Simulation summary

When Os6AlSi (P4/mmm) (keeping the Ni6AlSi lattice) is calculated with r2SCAN+rVV10, the DOS near EF (about ±0.2 eV) is 1.019 states/eV per atom.
We ran r2SCAN+rVV10 on ordered Mg0.5Zn0.5Se (Pna2_1) and found that its energy above the hull (EAH) is 24 meV/atom, its atomization energy per atom is 3.35 eV atom⁻¹ and its ρ is 4.24 g/cm^3.
When ordered InP0.75Sb0.25 (R3m) (keeping the In4As3Sb lattice) is calculated with DFT (r2SCAN), the lowest ω_opt(Γ) (< 0 if imaginary) is 36.51 cm^-1.
When CuCd2F8 (C2/m) is calculated with DFT (r2SCAN), the energy above the hull (EAH) is 37 meV/atom, the atomization energy per atom is 3.12 eV atom⁻¹ and the ρ is 5.38 g/cm^3.
We ran revPBE+D3 on half-Heusler ZrCoSb and found that its isotropic shear modulus is 89.9 GPa, its orientation-averaged Young's modulus is 225 GPa, its polycrystalline Poisson's ratio ν is 0.253, its elastic stiffness c11 is 304 GPa, its elastic stiffness c12 is 76.7 GPa and its elastic stiffness c13 is 76.7 GPa. As measured, ZrCoSb (F-43m) has a Young's modulus of 207 GPa (half-Heusler, polycrystal, PEM).
We ran optB88-vdW on VCu3 (Pm-3m) and found that its total magnetic moment per atom is 0.77 μ_B/atom.
We ran DFT (PBEsol) on GeO2 (Ima2) (+1% uniaxial strain parallel to [100]) and found that its average volume per atom is 19.1 Å3/atom. As measured, unstrained GeO2 (P42/mnm) has a volume of 9.20 Å³/atom (diffraction).
When Rb2SrTlSb2 (Pmc2_1) is calculated with r2SCAN+rVV10, the ⟨q_Bader⟩(Rb) is 0.70 e, the ⟨q_Bader⟩(Sr) is 1.41 e, the ⟨q_Bader⟩(Tl) is -0.09 e and the ⟨q_Bader⟩(Sb) is -1.36 e.
We ran hybrid DFT (HSE06) on AgNi2VS4 (P-42m) and found that its enthalpy of formation is -0.75 eV atom⁻¹.
We ran r2SCAN+U+rVV10 on RbNa2MnBr6 (P1) and found that its CBM effective mass is 1.30 m0.
When a (110)-oriented BaYF5 surface (C2/c) (F-terminated, with Ba beneath) is calculated with DFT (r2SCAN), the filled surface-state level above Ev is 0.33 eV and the mean tensile surface stress (τ11 + τ22)/2 is 0.8 N/m.
We ran r2SCAN+rVV10 on a (10-1)-oriented ordered SrTe0.75Se0.25 surface (P2/c) (Sr4Te3Se-terminated, with Sr4Te3Se beneath) and found that its surface formation energy is 0.44 J m⁻².
We ran DFT (LDA) on TaW2MoSe8 (Cm) and found that its DOS near EF (about ±0.4 eV) is 0.292 states/eV per atom.
We ran DFT (r2SCAN) on a (0001)-oriented La11Mn3C18 surface (R-3) (La-terminated, with La9Mn3C18 beneath, from the bulk band edges) and found that its CBM depth below vacuum is 2.65 eV.
When Sr2TiSnO6 (Pmm2) is calculated with LDA+U (remark: doubtful), the average volume per atom is 12.5 Å3/atom.
We ran r2SCAN+rVV10 shifted to the HSE06 gap on TlYP2Se6 (P21) and found that its calculated blueshift of the absorption onset from the bandgap is 0.34 eV, its E_onset (direct absorption, α = 10/μm) is 2.87 eV, its direct optical absorption coefficient α at λ = 589 nm is 0.00 per μm and its theoretical maximum power conversion efficiency of a 0.5 μm thick solar cell from direct absorption is 11.9 %.
We ran DFT (r2SCAN) on HfMnNiAl5 (I4mm) and found that its plasma energy is 3.37 eV, its root-mean-square Fermi velocity is 3.35 ×10⁵ m/s, its figure of merit ρ0λ is 18.1 ×10⁻¹⁶ Ω m², its smallest intraband plasma frequency is 2.73 eV, its largest principal value of ωp is 3.65 eV and its ρ × λ (best axis) is 18.0 ×10⁻¹⁶ Ω m².
We ran DFT (r2SCAN) on monoclinic vaterite (CaCO3) (C2/c) and found that its elastic stiffness constant C46 is 1.3 GPa.
When SrNiPt (P63/mmc) is calculated with DFT (r2SCAN), the average volume per atom is 21.6 Å3/atom.
When Y2PdSn4 (Amm2) is calculated with DFT (r2SCAN), the elastic stiffness constant C11 is 126 GPa, the elastic stiffness constant C12 is 39.2 GPa, the elastic stiffness constant C13 is 61.4 GPa, the elastic stiffness constant C22 is 111 GPa, the elastic stiffness constant C23 is 56.6 GPa and the elastic stiffness constant C33 is 94.9 GPa.
We ran TASK on YNi2B2C (I4/mmm) (+2.4% biaxial strain in the (100) plane, other dimensions held) and found that its calculated energy gap is 0.00 eV. As measured, unstrained YNi2B2C (I4/mmm) has a band gap of 0 eV (a metal, no gap).
We ran DFT (r2SCAN) on Mg2NbN3 (C2/c) and found that its Pugh's ratio B/G is 2.04, its vl is 7.88 km/s, its speed of sound (transverse waves) is 4.29 km/s, its average sound speed v_avg is 4.78 km/s, its Debye characteristic temperature is 618 K and its theoretical minimum κL is 1.7 W/m·K.
When ZnGeO3 (Amm2) (+0.8% uniaxial strain parallel to [010]) is calculated with r2SCAN+D3(BJ)-ATM, the average volume per atom is 14.1 Å3/atom.
When AuInPd2 (Pmm2) is calculated with PET-OMAD-S (machine-learned potential) (remark: without LO-TO splitting), the highest-frequency Γ mode without LO–TO splitting is 184 cm^-1.
When Sr2ScSbO6 (I4/m) (under biaxial strain of +1.6% in the (110) plane, other dimensions fixed) is calculated with DFT (PBEsol) (remark: without LO-TO splitting), the highest-frequency Γ mode without LO–TO splitting is 733 cm^-1.
We ran DFT (r2SCAN) on Ru2Ir (Cmcm) and found that its calculated band-gap energy (incl. SOC) is 0.00 eV.
When Mg2SnBi (P4/mmm) is calculated with r2SCAN+rVV10, the average QTAIM atomic volume of Mg is 8.4 Å3, the average QTAIM atomic volume of Sn is 40.0 Å3 and the average QTAIM atomic volume of Bi is 42.1 Å3.
When Fe2PtCu (Pmmn) is calculated with DFT (r2SCAN), the Fe-site Vzz is 2.35 ×10²¹ V/m², the Cu-site Vzz is -0.27 ×10²¹ V/m², the Cu quadrupolar coupling constant CQ (absolute value) is 1.44 MHz and the maximum copper nuclear quadrupole resonance (NQR) frequency is 0.726 MHz.
We ran r2SCAN+rVV10 on K8As2O (P-1) and found that its enthalpy of formation is -0.60 eV atom⁻¹.
We ran hybrid DFT (HSE06) on Pb2ZnSSe2 (Cmc21) and found that its calculated minimum vertical band gap is 2.097 eV.
We ran DFT (r2SCAN) on a neutral Ir monovacancy in Ni7Ir (Fm-3m) (Ir-rich conditions) and found that its formation enthalpy is 1.50 eV.
We ran DFT (r2SCAN) on a self-trapped hole in CdBeSe2 (Pna21) (remark: no self-trapped carrier was found) and found that its trapping energy E_trap is 0.00 eV.